Crystal; Space group; System; Method; Remark; Result; expt.
ordered In0.5Ga0.5F2; No. 63; -; r2SCAN meta-GGA; -; "density ρ 4.57 g/cm3; decomposition energy (negative if stable) 29 meV atom⁻¹; cohesive energy E_c 3.99 eV/atom"; -
antifluorite Li2S; Fm-3m; -; DFT (PBE); -; atomic volume 15.6 Å^3/atom; volume 15.62 Å³/atom (diffraction)
CaRu3Ge2; No. 191; non-spin-polarized; r2SCAN meta-GGA; -; atomic volume 17.0 Å^3/atom; -
rhombohedral Sb; R-3m; -1% biaxial strain in the (10-10) plane; DFT (PBE); doubtful; "DOS within ~0.2 eV of E_F 0.091 states/eV per atom; intraband plasma frequency ω_p (isotropic average) 2.205 eV; ρ × λ (directional average) 84.40 10⁻¹⁶ Ω m²"; -
Li2EuAlO4; No. 121; -; r2SCAN meta-GGA; -; "density ρ 5.09 g/cm3; decomposition energy (negative if stable) 55 meV atom⁻¹; cohesive energy E_c 5.32 eV/atom"; -
Cs2Co2O5; No. 160; -; r2SCAN+U; -; "maximum on-site magnetic moment 2.78 μ_B; saturation magnetisation μ_0M_s 0.00 T; energy of the lowest non-ferromagnetic order relative to the ferromagnetic state -504 meV per magnetic atom"; -
Sc2MgIr; No. 225; -; r2SCAN meta-GGA; -; atomic volume 18.5 Å^3/atom; -
Hg3BO3; No. 148; -; r2SCAN with independent particles and HSE06's gap, at 589 nm; -; "refractive-index anisotropy Δn at 589 nm (when below the direct energy gap) 0.408; n at 589 nm (for ħω < direct E_g) 2.64"; -
Li2NiCu2Zn; No. 12; -; r2SCAN meta-GGA; -; "shear modulus G 43 GPa; tensile modulus 111 GPa"; -
TiTaNbC3; No. 107; -; DFT (PBEsol); -; "single-crystal elastic constant C33 683.7 GPa; single-crystal elastic constant C44 188.0 GPa; intraband plasma frequency ω_p (isotropic average) 6.465 eV; Drude ħω_p (ab-plane component) 6.446 eV; ω_p ∥ c 6.503 eV; ρ × λ (directional average) 8.752 10⁻¹⁶ Ω m²"; -
LaPrCl6; No. 174; -; r2SCAN+rVV10; 4f moments left out; net magnetic moment μ 0.00 μB per atom; -
LiInSi2As4; No. 82; -; r2SCAN+rVV10; -; net magnetic moment μ 0.00 μB per atom; -
fluorite-type SrCl2; No. 225; +1% biaxial strain parallel to (110), zero out-of-plane strain; DFT-LDA; -; theoretical E_g (direct) 5.145 eV; unstrained SrCl2 (Fm-3m): band gap 7.5 eV
BaMnSbF; No. 129; -; r2SCAN+rVV10; -; "maximum on-site magnetic moment 4.17 μ_B; saturation magnetisation μ_0M_s 0.00 T; energy of the lowest non-ferromagnetic order relative to the ferromagnetic state -328 meV per magnetic atom"; ordered moment 3.66 μB (for Mn, at 4 K, by neutron diffraction, on a powder)
TaVC2; No. 164; -; r2SCAN meta-GGA; -; "ρ × λ (directional average) 10.44 10⁻¹⁶ Ω m²; ρλ figure of merit for basal-plane transport 12.83 10⁻¹⁶ Ω m²; bulk resistivity × MFP, c direction 7.599 10⁻¹⁶ Ω m²; Poisson's ratio (Voigt–Reuss–Hill average) 0.241; polycrystalline P-wave velocity 7.348 km/s; transverse sound velocity v_t of the polycrystalline aggregate 4.295 km/s"; -
YIr4B4; P42/nmc; -; DFT (PBE); -; theoretical E_gap 0.00 eV; -
Nd2BiN; P4/nmm; -; PBEsol, Reuss's bound at 300 K; -; Reuss-averaged bulk modulus at 300 K (PBEsol) 63 GPa; -
BaPd2Zn2; No. 139; -; r2SCAN meta-GGA; -; "density ρ 7.54 g/cm3; decomposition energy (negative if stable) 58 meV atom⁻¹; cohesive energy E_c 3.16 eV/atom; N(E_F) 0.34 per eV per atom"; -
NbMo; No. 221; -; optB88-vdW; -; K_0 219 GPa; -
SrSc2NbO6; No. 155; at p = 1.5 GPa; r2SCAN+SOC; -; atomic volume 12.6 Å^3/atom; -
La2Co13Si4; No. 12; -; DFT (PBE); -; "maximum on-site magnetic moment 1.23 μ_B; saturation magnetisation μ_0M_s 0.58 T; absolute value of the spin polarization at E_F 56 %; energy of the lowest non-ferromagnetic order relative to the ferromagnetic state 59 meV per magnetic atom"; -
Ba3CaF4Cl4; No. 107; -; r2SCANh+D4; -; "theoretical largest energy gap near the Fermi level 6.688 eV; theoretical HOMO-LUMO gap 6.688 eV"; -
Al3AsSb2; No. 156; -3% strain applied along the [0001] axis; DFT (PBEsol); -; "strain energy 7.685 meV atom⁻¹; applied uniaxial stress (σ > 0 for tension) -2.955 GPa"; -
Tl2SrS2; No. 166; -; r2SCAN meta-GGA; -; "hole effective mass in the heaviest direction 0.60 mₑ; splitting between the top two valence bands at the VBM 1.35 eV; minimum energy separation to the next conduction band for states near the CBM 0.17 eV; smallest energy separation to the next band among states near the valence band maximum 1.25 eV; average in-plane hole effective mass (r2SCAN) 0.60 mₑ"; -